[r2SCAN] strontium gallium rhodium oxide Sr3GaRhO6 (R-3c): volume = 13.2 Å³ per atom
[r2SCAN+rVV10] RhBi3 intermetallic (Im-3): nearest neighbours (Rh–Bi) = 2.70 Å
[r2SCAN] vanadium manganese zinc carbide V2Mn4Zn3C3 (C2/c): net magnetic moment = 0.00 μB per atom
[r2SCAN+rVV10] Sc2O2S (P6_3/mmc): net magnetic moment = 0.00 μB per atom
[r2SCAN] FeNi6Cu intermetallic (P-6m2): resistivity times mean free path along worst axis = 9.23 ×10⁻¹⁶ Ω m², spin polarisation of current = 68 %
[r2SCAN+rVV10] Ta2AlC (0001) (P6_3/mmc)/HgCdTe2 (100) (P-4m2) [zincblende (110)] interface (remark: this method failed a lab check: work of separation): work of separation = 2.35 J/m²
[OFR2] Ag2In (P-6m2), Sn substituting for In (site 1 of 3), 1 in 16 (remark: doubtful: it includes the strain energy of another functional's geometry): substitution energy = 0.40 eV
[a dielectric-dependent hybrid+SOC] β-Al0.75Ga1.25O3/β-In0.25Ga1.75O3 interface, coherently strained to (010)-oriented β-Ga2O3: electron barrier from the first layer into the second = -1.009 eV, theoretical first layer's gap = 5.781 eV, theoretical second layer's gap = 4.846 eV
[r2SCAN] NaAuPbTe2 (P-1), Bi substituting for Pb, 1 in 6: theoretical widest gap near the Fermi level = 1.045 eV, theoretical gap between filled and empty levels = 0.000 eV
[r2SCAN] Mg2Au6Sn intermetallic (C2/m): states at Fermi level with spin-orbit coupling = 0.26 per eV per atom
[HSE06] K2USb2Se6 (C2/m): theoretical band gap = 1.94 eV
[PBEsol] Mn2CoGe (F-43m) (remark: doubtful): volume = 11.4 Å³ per atom
[r2SCAN+rVV10 with HSE06 band edges] HgGa4Sb4Te (R3m), substitutional Co on the Ga site (Co_Ga), 3a (0, 0, 0.2), allowed μi giving the lowest defect ΔHf (remark: further charges may be stable): formation energy with Fermi level at valence band top (charge -1) = 1.76 eV, formation energy with Fermi level at valence band top (charge -2) = 2.49 eV
[r2SCAN] Zr2Si/Si (001) interface, with La segregation: interface energy = 0.36 J/m²
[PBEsol] NbMoGa6 intermetallic (P4/mmm): formation energy = -0.24 eV per atom
[r2SCAN] tetragonal Ta (P4_2/mnm): theoretical band gap = 0.00 eV [experimental value: Ta (Im-3m): band gap 0 eV (a metal, no gap)]
[MACE-MPA-0 (machine-learned potential)] AuCu2Al intermetallic (P4/mmm): elastic constant C44 = 64.84 GPa, Poisson's ratio (Hill average) = 0.351, longitudinal speed of sound in a polycrystal = 4.415 km/s, transverse speed of sound in a polycrystal = 2.116 km/s, elastic Debye temperature = 293.9 K
[r2SCAN+SOC] niobium manganese boride NbMnB4 (P6/mmm): orbital moments (spins along c, Nb) = -0.003 μB, orbital moments (spins along a, Nb) = 0.000 μB
[r2SCAN+rVV10] La2TeI2 (R-3m): permittivity at 633 nm (ε1) = -0.20, permittivity at 633 nm (ε2) = 3.8
[r2SCAN] MoS4 (P1): electronic permittivity by r2SCAN = 7.15
[r2SCAN+rVV10] Ir4Si5 (001) (P2_1/m)/Cu2CdSiTe4 (001) (I-42m) interface (remark: this method failed a lab check: work of separation): work of separation = 1.13 J/m²
[r2SCAN+SOC] rubidium potassium indium iodide Rb2K3InI6 (C2/m): valence spin splitting = 0.00 meV, valence spin splitting coefficient α = 0.00 eV Å, conduction spin splitting = 0.00 meV, conduction spin splitting coefficient α = 0.00 eV Å
[r2SCAN] half-Heusler YNiSb, T = 600 K: median free path (heat carriers) = 11 nm, median speed (heat carriers) = 2.6 km/s, median lifetime (heat carriers) = 4.0 ps
[r2SCAN+rVV10] tantalum niobium telluride TaNb5Te12 (C2/m): volume = 27.4 Å³ per atom
[r2SCAN] antiperovskite Co3InN(111), terminated by a half layer of N over Co3In: surface energy = 1.47 J/m²
[r2SCAN+rVV10] VO(AsO4) (P21/c): energy above hull = 0.0 meV/atom, cohesive energy = 5.08 eV/atom, density = 4.16 g/cm³
[HSE06] PdTeO4 (C2/c): theoretical least direct gap = 2.44 eV, theoretical band gap with spin-orbit coupling = 2.38 eV, theoretical least direct gap with spin-orbit coupling = 2.38 eV
[r2SCAN+rVV10] SrMn2Sb2 (P-3m1), at 300 K: frequency below which heat is carried (50%) = 50 cm-1, frequency below which heat is carried (90%) = 96 cm-1
[r2SCAN+rVV10 with HSE06 band edges] antifluorite K2PtCl6 (Fm-3m), interstitial Pt, in equilibrium with the phases into which the crystal would decompose (remark: further charges may be stable): formation energy with Fermi level in mid gap = 1.70 eV
[HSE06] scheelite-type KReO4(101), terminated by O over O, Re and O, from the bulk band edges: surface electron affinity = 4.29 eV
[r2SCAN] Cr3MnRh4 intermetallic (I4/mmm): shear modulus = 96.4 GPa, Young's modulus = 246 GPa, Poisson ratio = 0.28, density = 9.48 g/cm³, hydrostatic bulk modulus = 182 GPa, universal anisotropy index = 1.3
[r2SCAN with HSE06 band edges] copper magnesium gallium sulfide CuMg2GaS4 (I-42m), substitutional F on the S site (F_S): transition level above valence band (+1/0) = 1.83 eV, transition level below conduction band (+1/0) = 1.13 eV, transition level above valence band (0/-1) = 2.01 eV, transition level below conduction band (0/-1) = 0.94 eV